Experiment gives Zn (P63/mmc) a shear modulus of 42 GPa (rolled), a Young's modulus of 105 GPa (rolled), a Poisson's ratio of 0.249 (A3), a C11 of 165 GPa (hcp (Mg type), single crystal) and a C12 of 36 GPa (hexagonal, single crystal). Within r2SCAN, hcp Zn is found to have an orientation-averaged shear modulus G of 44.4 GPa, an effective isotropic Young modulus Y of 112 GPa, a Poisson's ratio of a randomly oriented polycrystal of 0.266, a stiffness matrix element C11 of 200 GPa and a stiffness matrix element C12 of 49.7 GPa.

SrIn2SnO6 [R-3] (+0.5% biaxial strain in the (0001) plane) was studied in HSE06, where its strain along the (0001) plane normal equals -0.329 %.

Within r2SCAN, Ba3Sr4Hf6V2As2O17 [I4/mmm] is found to have a maximum local magnetic moment of 2.04 μ_B, a saturation magnetisation μ_0M_s of 0.00 T, an absolute DOS spin polarization at EF of 0.00 % and an energy change from FM to the most stable non-FM ordering of -243 meV per magnetic atom.

Within r2SCAN, Mg on Al's site next to a vacancy of Al in θ-Al2O3 [C2/m] (remark: Mg_Al–v_Al can rearrange into a lower defect) is found to have an association energy (Mg_Al (q = -1) + V_Al (q = 0) → (Mg_Al–V_Al) (q = -1), positive = bound) of -0.05 eV and an association energy (Mg_Al (q = -1) + V_Al (q = -1) → (Mg_Al–V_Al) (q = -2), positive = bound) of -0.28 eV.

Within r2SCAN, Sr2ZnPtO6 [C2/m] is found to have an average QTAIM charge of Sr of 1.64 e, an average QTAIM charge of Zn of 1.45 e, an average QTAIM charge of Pt of 1.92 e and an average QTAIM charge of O of -1.11 e.

Experimentally, ICl3 (P-1) has a volume of 29.24 Å³/atom (123 K, diffraction). Within PET-OMAD-S+D3(BJ) (machine-learned potential), ICl3 [P-1] is found to have a volume per atom of 27.6 Å^3/atom.

Within r2SCAN, HfZr2Au [P4/mmm] is found to have a N(EF) of 0.68 per eV per atom.

Ba3Tm4O9 [R32] was studied in r2SCAN, where its elastic stiffness C11 equals 208 GPa, its elastic stiffness C12 equals 87.1 GPa, its elastic stiffness C13 equals 60.1 GPa, its elastic stiffness C33 equals 235 GPa, its elastic stiffness C44 equals 46.2 GPa and its elastic stiffness C14 equals -6.5 GPa.

Within r2SCAN, Ca2Ni15Al2 [R-3m] is found to have a Ca 3d partial density of states at the Fermi level per eV per Ca atom of 0.15, a Ni 3d partial density of states at the Fermi level per eV per Ni atom of 0.90 and an Al 3p partial density of states at the Fermi level per eV per Al atom of 0.20.

Within HSEsol, Ta2Ru4CoNi [P4/mmm] (-3% uniaxial strain along [001]) is found to have a density of states N(E) averaged over approximately EF ± 0.2 eV of 0.630 states/eV per atom.

Within r2SCAN, Ga2B3 [Cmmm] is found to have a formation energy of 0.30 eV/atom.

Oxygen vacancy migration in wurtzite BeO (doubly positive) was studied in RPA+ on HSE06's orbitals (remark: not checked against measurements), where its migration energy for a single jump over the second-shortest distance (2.69 Å) equals 2.52 eV.

Within r2SCAN, LaAgZnAl2 [I-4m2] is found to have a product of resistivity and electron mean free path along the least favourable axis of 15.3 ×10⁻¹⁶ Ω m².

Within r2SCAN+rVV10, C18H13ClN2O [P-1] is found to have a size of the Cl NMR quadrupolar coupling CQ of 67.4 MHz and a highest pure quadrupole resonance frequency of chlorine of 33.8 MHz.

Within r2SCAN+U, LaMoO4 [P4/nbm] is found to have a critical temperature for antiferromagnetic order of 11 K, a T_MFA of 19 K, a ΘCW of -32 K, a magnon energy bandwidth of 12 meV, a spin-wave velocity along the fastest direction of 5.3 km s⁻¹ and a lowest spin-wave speed c_min of 1.5 km s⁻¹.

Within r2SCAN+U, MgNiSiO4 [Imma] is found to have a formation energy of -2.59 eV/atom.